- W3Mo8 (space group C2/m): DFT (r2SCAN) E_hull 3 meV/atom, cohesive energy E_c 6.27 eV per atom, total density of states (TDOS) at E_F 0.50 per eV per atom, bare Sommerfeld coefficient 13.1 mJ/(mol K²), mass density 12.68 g cm⁻³, formation energy with SOC 0.004 eV per atom
- K2MgZnF6 (space group Fm-3m): DFT (PBEsol) ε_∞ (isotropic average) 2.230, isotropically averaged linear thermal expansion coefficient (TEC) at 300 K 17.51 ppm/°C, Grüneisen constant γ at 300 K 1.430, isobaric heat capacity C_p at T = 300 K 225.8 J/(mol K), entropy at 298.15 K 272.8 J/(mol K), directionally averaged long-wavelength refractive index 1.493
- CaIr2Ge2 (space group I4/mmm): DFT (r2SCAN) heat capacity per unit mass at 300 K 0.210 J g⁻¹ K⁻¹, electronic contribution to the heat capacity 1.0 J/(mol K)
- RhPdSn6 (space group C2/m): DFT (r2SCAN) E_hull 84 meV/atom, cohesive energy E_c 3.83 eV per atom, total density of states (TDOS) at E_F 0.27 per eV per atom, bare Sommerfeld coefficient 5.20 mJ/(mol K²), mass density 7.98 g cm⁻³, formation energy with SOC -0.189 eV per atom
- Fe3NiP8 (space group P2/m): DFT (r2SCAN) E_hull 16 meV/atom, cohesive energy E_c 4.23 eV per atom, total density of states (TDOS) at E_F 0.13 per eV per atom, bare Sommerfeld coefficient 3.6 mJ/(mol K²), mass density 5.10 g cm⁻³
- Mg3ZnNi2In3 (space group P-62m): PBEsol+DMFT electronic heat capacity coefficient 5.922 mJ/(mol K²)
- Ca2IrPt3Sn4 (space group P-4m2): DFT (r2SCAN) E_hull 59 meV/atom, cohesive energy E_c 4.86 eV per atom, total density of states (TDOS) at E_F 0.36 per eV per atom, bare Sommerfeld coefficient 8.5 mJ/(mol K²), mass density 10.17 g cm⁻³, formation energy with SOC -0.697 eV per atom
- MgAlO(PO4) (space group P2_1/c): DFT (r2SCAN) constant-volume heat capacity at 50 K 12.8 J/(mol K), constant-volume heat capacity at 100 K 43.2 J/(mol K), constant-volume heat capacity at 200 K 93.6 J/(mol K), constant-volume heat capacity at 298 K 125.6 J/(mol K), constant-volume heat capacity at 600 K 171.2 J/(mol K), constant-volume heat capacity at 1000 K 188.0 J/(mol K)
- HfPdGa (space group P-62c): DFT (r2SCAN) E_hull 5 meV/atom, cohesive energy E_c 5.18 eV per atom, total density of states (TDOS) at E_F 0.34 per eV per atom, bare Sommerfeld coefficient 2.43 mJ/(mol K²), mass density 11.52 g cm⁻³, formation energy with SOC -0.749 eV per atom
- Sc3MnAl3Sn2 (space group P-62m): DFT (r2SCAN) E_hull 59 meV/atom, cohesive energy E_c 4.13 eV per atom, total density of states (TDOS) at E_F 0.53 per eV per atom, bare Sommerfeld coefficient 11.16 mJ/(mol K²), mass density 4.78 g cm⁻³, formation energy with SOC -0.505 eV per atom
- Fe2CoAl4 (space group I4/mmm): DFT (r2SCAN) E_hull 122 meV/atom, cohesive energy E_c 4.27 eV per atom, total density of states (TDOS) at E_F 0.47 per eV per atom, bare Sommerfeld coefficient 7.84 mJ/(mol K²), mass density 4.90 g cm⁻³
- WMnIr6 (space group P4/mmm): DFT (r2SCAN) E_hull 0.0 meV/atom, cohesive energy E_c 7.08 eV per atom, total density of states (TDOS) at E_F 0.57 per eV per atom, bare Sommerfeld coefficient 10.72 mJ/(mol K²), mass density 20.26 g cm⁻³, formation energy with SOC -0.336 eV per atom
- RaAgAmTe3 (space group Cmcm): r2SCAN+rVV10 E_hull 0.0 meV/atom, cohesive energy E_c 3.82 eV per atom, total density of states (TDOS) at E_F 0.51 per eV per atom, bare Sommerfeld coefficient 7.14 mJ/(mol K²), mass density 7.84 g cm⁻³, formation energy with SOC -1.336 eV per atom
- BaTe (space group P63/mmc): PET-OMAD-S (machine-learned potential) wavenumber of the lowest-lying optical phonon at the Brillouin zone centre (negative if imaginary) 64.79 cm-1, isotropically averaged linear thermal expansion coefficient (TEC) at 300 K 19.04 ppm/°C, linear thermal expansion coefficient perpendicular to the c axis at 300 K 21.17 ppm/°C, linear thermal expansivity along c at 300 K 14.78 ppm/°C, Grüneisen constant γ at 300 K 1.630, isobaric heat capacity C_p at T = 300 K 50.62 J/(mol K)
- MgMn2S4 (space group P2/m): DFT (r2SCAN) constant-volume heat capacity at 50 K 34.3 J/(mol K), constant-volume heat capacity at 100 K 85.4 J/(mol K), constant-volume heat capacity at 200 K 139.3 J/(mol K), constant-volume heat capacity at 298 K 156.8 J/(mol K), constant-volume heat capacity at 600 K 170.1 J/(mol K), constant-volume heat capacity at 1000 K 172.9 J/(mol K)
- V2Fe3Ge (space group P6_3/mmc): DFT (r2SCAN) E_hull 121 meV/atom, cohesive energy E_c 4.64 eV per atom, total density of states (TDOS) at E_F 0.90 per eV per atom, bare Sommerfeld coefficient 12.66 mJ/(mol K²), mass density 7.33 g cm⁻³
- YAu2Si (space group Cmcm): DFT (r2SCAN) E_hull 45 meV/atom, cohesive energy E_c 4.62 eV per atom, total density of states (TDOS) at E_F 0.36 per eV per atom, bare Sommerfeld coefficient 3.36 mJ/(mol K²), mass density 11.15 g cm⁻³, formation energy with SOC -0.734 eV per atom
- GeNb3Se6 (space group P6_3/mcm): DFT (r2SCAN) E_hull 24 meV/atom, cohesive energy E_c 4.72 eV per atom, total density of states (TDOS) at E_F 0.34 per eV per atom, bare Sommerfeld coefficient 8.0 mJ/(mol K²), mass density 6.11 g cm⁻³
- PrMgSn (space group Pnma): DFT (r2SCAN) E_hull 22 meV/atom, total density of states (TDOS) at E_F 0.45 per eV per atom, bare Sommerfeld coefficient 3.21 mJ/(mol K²), mass density 5.72 g cm⁻³, total magnetic moment without the 4f contribution 0.67 μB per formula unit, formation energy with SOC -0.679 eV per atom
- BaLa2Sc2O7 (space group P4_2/mnm): DFT (r2SCAN) constant-volume heat capacity at 50 K 47 J/(mol K), constant-volume heat capacity at 100 K 119 J/(mol K), constant-volume heat capacity at 200 K 209 J/(mol K), constant-volume heat capacity at 298 K 248 J/(mol K), constant-volume heat capacity at 600 K 284 J/(mol K), constant-volume heat capacity at 1000 K 294 J/(mol K)
- Rh2SnSb (space group P2_1/m): DFT (r2SCAN) E_hull 0.0 meV/atom, cohesive energy E_c 4.72 eV per atom, total density of states (TDOS) at E_F 0.18 per eV per atom, bare Sommerfeld coefficient 1.72 mJ/(mol K²), mass density 9.99 g cm⁻³, formation energy with SOC -0.545 eV per atom
- Fe0.81B0.1C0.09 metallic glass: DFT (r2SCAN) (remark: a learned potential made the glass) vibrational entropy (300 K) 2.98 k_B per atom, energy of zero-point motion 48.5 meV/atom
- Nb3Co3C (space group Fd-3m): PBEsol+DMFT at 600 K with a fixed double counting DMFT magnetic-ion character of the band-edge states (lesser of the two edge values, 0 if there is no gap or a broad band defines it) 0.00 %, electronic heat capacity coefficient by DMFT 24.01 mJ/(mol K²)
- α-gallium(III) oxide (Ga2O3) (space group R-3c): DFT (PBEsol) isotropically averaged linear thermal expansion coefficient (TEC) at 300 K 6.997 ppm/°C, Grüneisen constant γ at 300 K 1.425, isobaric heat capacity C_p at T = 300 K 94.90 J/(mol K), entropy at 298.15 K 84.20 J/(mol K) [experiment: linear thermal expansion coefficient = 11 10⁻⁶/K (α (corundum), powder, along c); Ga2O3 (C2/m): heat capacity = 91.8 J/(mol K) (298 K); Ga2O3 (β, C2/m): standard entropy = 20.31 cal/(mol K) (298 K)]
- magnesium germanide (Mg2Ge) (space group P4/nmm): DFT (r2SCAN) wavenumber of the lowest-lying optical phonon at the Brillouin zone centre (negative if imaginary) 102.6 cm-1, isotropically averaged linear thermal expansion coefficient (TEC) at 300 K 21.92 ppm/°C, linear thermal expansion coefficient perpendicular to the c axis at 300 K 27.65 ppm/°C, linear thermal expansivity along c at 300 K 10.45 ppm/°C, Grüneisen constant γ at 300 K 1.877, isobaric heat capacity C_p at T = 300 K 73.02 J/(mol K) [experiment: Mg2Ge (Fm-3m): linear thermal expansion coefficient = 15 10⁻⁶/K (300 K, quoted from Chung et al.), linear thermal expansion coefficient = 15 10⁻⁶/K (300 K), Grüneisen parameter = 1.46 (polycrystal, 295 K, macroscopic value from thermal expansion and calorimetry), heat capacity = 69.62 J/(mol K) (300 K)]
- Pd5AgZn6 (space group Cmmm): DFT (r2SCAN) E_hull 17 meV/atom, cohesive energy E_c 3.18 eV per atom, total density of states (TDOS) at E_F 0.24 per eV per atom, bare Sommerfeld coefficient 6.7 mJ/(mol K²), mass density 10.07 g cm⁻³
- CuAl2-type Ta2Ni (space group I4/mcm): PBEsol+DMFT electronic heat capacity coefficient 7.803 mJ/(mol K²)
- Ti3Ni2Pd2Sb4 (space group Pm): DFT (r2SCAN) E_hull 134 meV/atom, cohesive energy E_c 4.30 eV per atom, total density of states (TDOS) at E_F 0.24 per eV per atom, bare Sommerfeld coefficient 6.2 mJ/(mol K²), mass density 7.89 g cm⁻³, formation energy with SOC -0.505 eV per atom
- Ba3FeTiN4 (space group C2/m): PET-OMat, harmonic, at constant volume, on a structure that the potential relaxed and DFT didn't harmonic heat capacity at 298 K by a learned potential 188.1 J/(mol K)
- Co5IrPt6 (space group Immm): DFT (r2SCAN) E_hull 30 meV/atom, cohesive energy E_c 5.50 eV per atom, total density of states (TDOS) at E_F 0.57 per eV per atom, bare Sommerfeld coefficient 16.1 mJ/(mol K²), mass density 16.75 g cm⁻³, formation energy with SOC -0.092 eV per atom
- Y2MgRh2 (space group Immm): DFT (r2SCAN) E_hull 2 meV/atom, cohesive energy E_c 4.91 eV per atom, total density of states (TDOS) at E_F 0.52 per eV per atom, bare Sommerfeld coefficient 6.10 mJ/(mol K²), mass density 6.51 g cm⁻³
- Cr2Th3N6 (space group I4/mmm): DFT (r2SCAN) E_hull 9 meV/atom, cohesive energy E_c 6.35 eV per atom, total density of states (TDOS) at E_F 0.24 per eV per atom, bare Sommerfeld coefficient 6.2 mJ/(mol K²), mass density 10.15 g cm⁻³, formation energy with SOC -1.479 eV per atom